Simulation summary

WNi5Zn4 in P4/mmm was studied in r2SCAN (remark: metallic, and in good metals electrons carry most of the heat), where its bulk/shear modulus ratio equals 2.22, its vl equals 5.40 km/s, its sound velocity vT (shear mode) equals 2.86 km/s, its Debye velocity equals 3.20 km/s, its Debye temperature θD equals 418 K and its κph,min equals 1.2 W/mK.
intermetallic TiMoGa in No. 139 was studied in r2SCAN (remark: metallic, and in good metals electrons carry most of the heat), where its bulk/shear modulus ratio equals 3.11, its vl equals 5.63 km/s, its sound velocity vT (shear mode) equals 2.67 km/s, its Debye velocity equals 3.00 km/s, its Debye temperature θD equals 354 K and its κph,min equals 0.96 W/mK.
GaRhF6 in R-3 was studied in r2SCAN, where its bulk/shear modulus ratio equals 1.25, its vl equals 4.66 km/s, its sound velocity vT (shear mode) equals 2.90 km/s, its Debye velocity equals 3.20 km/s, its Debye temperature θD equals 420 K and its κph,min equals 1.1 W/mK.
Within r2SCAN, intermetallic V₂NiPd₃ in No. 25 (remark: metallic, and in good metals electrons carry most of the heat) is found to have a bulk/shear modulus ratio of 2.33, a vl of 5.41 km/s, a sound velocity vT (shear mode) of 2.83 km/s, a Debye velocity of 3.16 km/s, a Debye temperature θD of 394 K and a κph,min of 1.1 W/mK.
Within r²SCAN+rVV10, MnTeS₂ in No. 10 (remark: metallic, and in good metals electrons carry most of the heat) is found to have a bulk/shear modulus ratio of 1.62, a vl of 3.27 km/s, a sound velocity vT (shear mode) of 1.90 km/s, a Debye velocity of 2.11 km/s, a Debye temperature θD of 220 K and a κph,min of 0.48 W/mK.
Within r²SCAN+rVV10, Pt(NO3)2 in P21/c is found to have a bulk/shear modulus ratio of 2.24, a vl of 3.36 km/s, a sound velocity vT (shear mode) of 1.78 km/s, a Debye velocity of 1.98 km/s, a Debye temperature θD of 259 K and a κph,min of 0.74 W/mK.
Within r2SCAN, Co3Zn5 in Cmmm (remark: metallic, and in good metals electrons carry most of the heat) is found to have a bulk/shear modulus ratio of 2.38, a vl of 5.03 km/s, a sound velocity vT (shear mode) of 2.61 km/s, a Debye velocity of 2.92 km/s, a Debye temperature θD of 374 K and a κph,min of 1.1 W/mK.
Within r2SCAN, NaAgSe (sodium silver selenide) in No. 129 is found to have a bulk/shear modulus ratio of 2.13, a vl of 3.50 km/s, a sound velocity vT (shear mode) of 1.88 km/s, a Debye velocity of 2.10 km/s, a Debye temperature θD of 224 K and a κph,min of 0.52 W/mK.
EuIrSi3 in I4mm was studied in r2SCAN (remark: metallic, and in good metals electrons carry most of the heat), where its bulk/shear modulus ratio equals 1.86, its vl equals 5.09 km/s, its sound velocity vT (shear mode) equals 2.85 km/s, its Debye velocity equals 3.17 km/s, its Debye temperature θD equals 362 K and its κph,min equals 0.89 W/mK.
Within r2SCAN, intermetallic VNi₂Pd in No. 139 (remark: metallic, and in good metals electrons carry most of the heat) is found to have a bulk/shear modulus ratio of 2.42, a vl of 5.93 km/s, a sound velocity vT (shear mode) of 3.06 km/s, a Debye velocity of 3.43 km/s, a Debye temperature θD of 445 K and a κph,min of 1.3 W/mK.
C₂₀H₁₈N₄ in No. 2 was studied in r²SCAN+rVV10, where its bulk/shear modulus ratio equals 2.60, its vl equals 4.03 km/s, its sound velocity vT (shear mode) equals 2.03 km/s, its Debye velocity equals 2.28 km/s, its Debye temperature θD equals 324 K and its κph,min equals 1.0 W/mK.
Within r²SCAN+rVV10, C6H3Li2N3O7 in P21 is found to have a bulk/shear modulus ratio of 2.69, a vl of 3.99 km/s, a sound velocity vT (shear mode) of 1.99 km/s, a Debye velocity of 2.23 km/s, a Debye temperature θD of 307 K and a κph,min of 0.95 W/mK.
Within r2SCAN, Ca₃WN₄ (calcium tungsten nitride) in No. 31 is found to have a bulk/shear modulus ratio of 2.85, a vl of 5.29 km/s, a sound velocity vT (shear mode) of 2.58 km/s, a Debye velocity of 2.90 km/s, a Debye temperature θD of 340 K and a κph,min of 0.90 W/mK.
Within r2SCAN, Y₂MnO₂Se₂ in No. 115 is found to have a bulk/shear modulus ratio of 2.02, a vl of 4.94 km/s, a sound velocity vT (shear mode) of 2.70 km/s, a Debye velocity of 3.01 km/s, a Debye temperature θD of 336 K and a κph,min of 0.81 W/mK.
Ir₃In₂S₂ (iridium indium sulfide) in No. 166 was studied in r2SCAN (remark: metallic, and in good metals electrons carry most of the heat), where its bulk/shear modulus ratio equals 2.02, its vl equals 4.35 km/s, its sound velocity vT (shear mode) equals 2.37 km/s, its Debye velocity equals 2.65 km/s, its Debye temperature θD equals 301 K and its κph,min equals 0.74 W/mK.
Within r²SCAN+rVV10, C₁₈H₁₆BrN in No. 2 is found to have a bulk/shear modulus ratio of 3.18, a vl of 3.15 km/s, a sound velocity vT (shear mode) of 1.48 km/s, a Debye velocity of 1.67 km/s, a Debye temperature θD of 236 K and a κph,min of 0.77 W/mK.
Within r2SCAN, intermetallic PdAu₂Sn₄ in No. 166 (remark: metallic, and in good metals electrons carry most of the heat) is found to have a bulk/shear modulus ratio of 5.09, a vl of 3.26 km/s, a sound velocity vT (shear mode) of 1.29 km/s, a Debye velocity of 1.46 km/s, a Debye temperature θD of 153 K and a κph,min of 0.40 W/mK.
L12-ordered NiPt₃ was studied in r2SCAN (remark: metallic, and in good metals electrons carry most of the heat), where its bulk/shear modulus ratio equals 2.67, its vl equals 4.51 km/s, its sound velocity vT (shear mode) equals 2.26 km/s, its Debye velocity equals 2.53 km/s, its Debye temperature θD equals 311 K and its κph,min equals 0.85 W/mK.
Within r²SCAN+U, ZnCoF₆ (zinc cobalt fluoride) in No. 148 is found to have a bulk/shear modulus ratio of 1.26, a vl of 4.52 km/s, a sound velocity vT (shear mode) of 2.81 km/s, a Debye velocity of 3.10 km/s, a Debye temperature θD of 412 K and a κph,min of 1.1 W/mK.
Within r2SCAN, Ba₂YGaO₅ (barium yttrium gallium oxide) in No. 14 is found to have a bulk/shear modulus ratio of 1.79, a vl of 4.97 km/s, a sound velocity vT (shear mode) of 2.81 km/s, a Debye velocity of 3.13 km/s, a Debye temperature θD of 366 K and a κph,min of 0.91 W/mK.
Within r2SCAN, ZrTaRu₂Si₂ (zirconium tantalum ruthenium silicide) in No. 6 (remark: metallic, and in good metals electrons carry most of the heat) is found to have a bulk/shear modulus ratio of 2.12, a vl of 6.24 km/s, a sound velocity vT (shear mode) of 3.36 km/s, a Debye velocity of 3.75 km/s, a Debye temperature θD of 451 K and a κph,min of 1.2 W/mK.
MgTi2FeIr2Ga2 in P-4m2 was studied in r2SCAN (remark: metallic, and in good metals electrons carry most of the heat), where its bulk/shear modulus ratio equals 2.52, its vl equals 5.08 km/s, its sound velocity vT (shear mode) equals 2.59 km/s, its Debye velocity equals 2.90 km/s, its Debye temperature θD equals 355 K and its κph,min equals 0.96 W/mK.
intermetallic HfZr₃Ni₂ in No. 42 was studied in r2SCAN (remark: metallic, and in good metals electrons carry most of the heat), where its bulk/shear modulus ratio equals 5.08, its vl equals 4.31 km/s, its sound velocity vT (shear mode) equals 1.70 km/s, its Debye velocity equals 1.93 km/s, its Debye temperature θD equals 218 K and its κph,min equals 0.62 W/mK.
intermetallic Nb₂Ni₂Ir in No. 127 was studied in r2SCAN (remark: metallic, and in good metals electrons carry most of the heat), where its bulk/shear modulus ratio equals 2.15, its vl equals 5.92 km/s, its sound velocity vT (shear mode) equals 3.17 km/s, its Debye velocity equals 3.54 km/s, its Debye temperature θD equals 437 K and its κph,min equals 1.2 W/mK.
Nb₂Pt₃S₈ (niobium platinum sulfide) in No. 55 was studied in r2SCAN, where its bulk/shear modulus ratio equals 1.33, its vl equals 3.27 km/s, its sound velocity vT (shear mode) equals 2.00 km/s, its Debye velocity equals 2.21 km/s, its Debye temperature θD equals 240 K and its κph,min equals 0.54 W/mK.
Within r²SCAN+U+rVV10, NiV₂F₁₂ (nickel vanadium fluoride) in No. 2 is found to have a bulk/shear modulus ratio of 1.36, a vl of 3.86 km/s, a sound velocity vT (shear mode) of 2.35 km/s, a Debye velocity of 2.60 km/s, a Debye temperature θD of 339 K and a κph,min of 0.92 W/mK.
Within r2SCAN, BiTi₄S₈ (bismuth titanium sulfide) in No. 5 is found to have a bulk/shear modulus ratio of 1.63, a vl of 4.96 km/s, a sound velocity vT (shear mode) of 2.88 km/s, a Debye velocity of 3.20 km/s, a Debye temperature θD of 342 K and a κph,min of 0.77 W/mK.
RbWF₆ (rubidium tungsten fluoride) in No. 2 was studied in r²SCAN+U, where its bulk/shear modulus ratio equals 1.87, its vl equals 2.47 km/s, its sound velocity vT (shear mode) equals 1.38 km/s, its Debye velocity equals 1.53 km/s, its Debye temperature θD equals 181 K and its κph,min equals 0.46 W/mK.
In₂Te₃ (indium telluride) in No. 12 was studied in r²SCAN+rVV10, where its bulk/shear modulus ratio equals 3.75, its vl equals 2.16 km/s, its sound velocity vT (shear mode) equals 0.96 km/s, its Debye velocity equals 1.08 km/s, its Debye temperature θD equals 98 K and its κph,min equals 0.21 W/mK. In the lab, In2Te3 (F-43m) shows a longitudinal speed of sound of 2.56 km/s and a Debye temperature of 159 K (from elastic constants, from sound velocity).
SrAg₃Ni₄O₁₂ (strontium silver nickel oxide) in No. 204 was studied in r²SCAN+U (remark: metallic, and in good metals electrons carry most of the heat), where its bulk/shear modulus ratio equals 1.98, its vl equals 6.51 km/s, its sound velocity vT (shear mode) equals 3.58 km/s, its Debye velocity equals 3.99 km/s, its Debye temperature θD equals 548 K and its κph,min equals 1.6 W/mK.
Within r²SCAN+rVV10, Y₅SnTe₅ (yttrium tin telluride) in No. 12 (remark: metallic, and in good metals electrons carry most of the heat) is found to have a bulk/shear modulus ratio of 1.56, a vl of 4.09 km/s, a sound velocity vT (shear mode) of 2.41 km/s, a Debye velocity of 2.67 km/s, a Debye temperature θD of 251 K and a κph,min of 0.50 W/mK.
intermetallic Sr₂Pd₂Sn in No. 15 was studied in r2SCAN (remark: metallic, and in good metals electrons carry most of the heat), where its bulk/shear modulus ratio equals 2.52, its vl equals 3.61 km/s, its sound velocity vT (shear mode) equals 1.84 km/s, its Debye velocity equals 2.06 km/s, its Debye temperature θD equals 208 K and its κph,min equals 0.47 W/mK.